{"formula": "Rh2CrTe4(001)", "sg": "C2/m", "case": "thickness t = 17.8 Å", "xc": "PBEsol", "DOS within ~0.2 eV of EF [states/eV per atom]": 0.757, "electron spin polarization in an energy window around EF [%]": 1.49, "maximum atom-resolved spin moment [Bohr magnetons]": 2.814}
{"formula": "ordered In0.5Ga0.5Se0.75Te0.25", "sg": "Pm", "case": "sheet, 3-layer", "xc": "rVV10", "cleaving energy [J/m2]": 0.3}
{"formula": "CaSO4 (anhydrous calcium sulfate)", "sg": "P6422", "expt.": "a = 6.969, c = 6.3 Å (diffraction)", "xc": "HSE06", "cell parameter a [Å]": 7.000, "cell length c [Å]": 6.313}
{"formula": "Fr2CuMnS4", "sg": "Fddd", "xc": "HSE06", "theoretical minimum direct band gap [eV]": 1.00, "theoretical E_gap with SO coupling [eV]": 0.83}
{"formula": "LaRh2B2C", "sg": "I4/mmm", "xc": "r²SCAN", "incompressibility [GPa]": 198}
{"formula": "IrPdSbO6", "sg": "P-31c", "xc": "r²SCAN", "mean atomic volume [Å³/atom]": 12}
{"formula": "Al5Mo", "sg": "P321", "xc": "r²SCAN", "unscreened Drude plasma energy [eV]": 3.08, "lowest of the three principal unscreened plasma energies [eV]": 2.42, "lowest plasmon frequency [eV]": 18.11, "solar absorptance αs (opaque) [%]": 45, "T_vis of a 10 nm film [%]": 15, "spectral width of the hyperbolic regime [eV]": 0.00}
{"formula": "β-NiB4O7", "xc": "r²SCAN+U and HSE06", "electronic contribution to the dielectric constant": 3.17, "ionic contribution to the dielectric constant": 3.94, "refractive index n": 1.78, "birefringence": 0.036, "normal-incidence reflectance below the band gap": 0.079, "electronic contribution to the polarizability [Å³ per formula unit]": 8.96}
{"formula": "C6H10O6", "sg": "C2", "xc": "r²SCAN+rVV10", "shear modulus of elasticity [GPa]": 9.1, "Young's modulus E [GPa]": 23.4, "Poisson's ratio": 0.29, "D_calc [g cm⁻³]": 1.56, "hydrostatic bulk modulus [GPa]": 15.8, "universal elastic anisotropy index": 5.0}
{"formula": "NaScTe2", "sg": "P-421m", "xc": "LDA", "wavenumber of the lowest-lying optical phonon at the Brillouin zone centre (negative if imaginary) [1/cm]": -60.67}
{"formula": "Cr2P4O13 (chromium(III) tetraphosphate)", "sg": "P21/c", "xc": "r²SCAN+U shifted to the HSE06 gap", "E_onset (direct absorption, α = 1/μm) [eV]": 4.91, "theoretical absorption onset relative to the band gap [eV]": 0.20, "E_onset (direct absorption, α = 10/μm) [eV]": 6.38, "direct absorption coefficient at 589 nm [per μm]": 0.00, "theoretical maximum power conversion efficiency of a 0.5 μm thick solar cell from direct absorption [%]": 0.0}
{"formula": "BaZnSe2O8", "sg": "R-3", "xc": "r²SCAN", "maximum phonon frequency [1/cm]": 917, "highest zone-centre LO frequency [1/cm]": 911, "phonon band center [1/cm]": 372, "Debye temperature from the mean phonon frequency [K]": 713, "width of the widest forbidden frequency range between phonon bands [1/cm]": 350, "zero-point vibrational energy [meV/atom]": 69.1}
{"formula": "Bi2CaO4", "sg": "C2/m", "xc": "r²SCAN", "Fröhlich α (electrons)": 2.13, "polaron binding energy for electrons [meV]": 113, "polaron-renormalized electron effective mass [mₑ]": 0.78, "hole Fröhlich coupling constant": 5.61, "mean longitudinal optical phonon energy [meV]": 51}
{"formula": "CuMgSe2O8", "sg": "P21/c", "case": "T/K = 300", "xc": "r²SCAN", "cutoff frequency for 50% of the phonon heat transport [1/cm]": 52, "cutoff frequency for 90% of the phonon heat transport [1/cm]": 169}
{"formula": "NbP(101) (I41md)/ZrPtGe(001) (Pnma) stack", "xc": "r²SCAN+rVV10", "separation work [J/m2]": 3.20, "minimum distance across the interface d_min [Å]": 2.33, "work function difference (NbP minus ZrPtGe) [eV]": -0.00330}
{"formula": "C18H15BrF3NO", "sg": "P1", "expt.": "volume = 10.73 Å³/atom (233 K, diffraction)", "xc": "r²SCAN+rVV10", "mean atomic volume [Å³/atom]": 10}
{"formula": "BaGe7P12(02-21)", "sg": "R-3", "case": "P-terminated, with Ge beneath, from the bulk band edges", "xc": "HSE06", "valence band maximum below the vacuum level [eV]": 5.3}
{"formula": "Nb11W", "sg": "Immm", "case": "-1.5% uniaxial strain along [010]", "xc": "HSE06", "theoretical energy band gap [eV]": 0.0}
{"formula": "ordered Mg0.25Zn0.75Cu", "sg": "P4/mmm", "xc": "r²SCAN", "ωp [eV]": 8.79, "square root of the mean-square Fermi velocity [×10⁵ m/s]": 12.5, "λ × ρ0 [×10⁻¹⁶ Ω m²]": 8.14, "smallest principal plasma frequency [eV]": 8.56, "maximum Drude plasma frequency [eV]": 8.90, "resistivity–mean free path product along the best axis [×10⁻¹⁶ Ω m²]": 7.93}
{"formula": "SnAg5Sc6", "case": "(001) film, ~7 Å thick ({110} of the parent cubic lattice), outermost Ag replaced by Cd", "xc": "v2-sregTM", "DOS within ~0.2 eV of EF [states/eV per atom]": 1.193}
{"formula": "Cd3SiO5", "sg": "P4/nmm", "case": "Si vacancy, in the growth that favours it most", "xc": "r²SCAN with HSE06 band edges", "remark": "further charges may be stable", "formation energy E_f of the defect with charge -2 for a Fermi level at the top of the valence band [eV]": 10.19, "formation energy E_f of the defect with charge -3 for a Fermi level at the top of the valence band [eV]": 12.97, "formation energy E_f of the defect with charge -4 for a Fermi level at the top of the valence band [eV]": 15.62}
{"formula": "Ce2Pd4In5", "sg": "P21/m", "xc": "r²SCAN", "closest Pd–In contact distance [Å]": 2.74, "closest Ce–Pd contact distance [Å]": 2.92}
{"formula": "Cu3YS3", "sg": "R-3", "xc": "r²SCAN", "average QTAIM atomic volume of Y [Å3]": 14.0, "average QTAIM atomic volume of Cu [Å3]": 12.8, "average QTAIM atomic volume of S [Å3]": 23.3}
{"formula": "CoAgRbBr5", "sg": "C2/c", "xc": "r²SCAN+U+rVV10 shifted to the HSE06 gap", "principal refractive index at 589 nm (axis inclined 6° to c)": 1.47, "index of refraction at 589 nm approximately perpendicular to the bc-plane": 1.88, "RI at 589 nm (along b)": 2.47}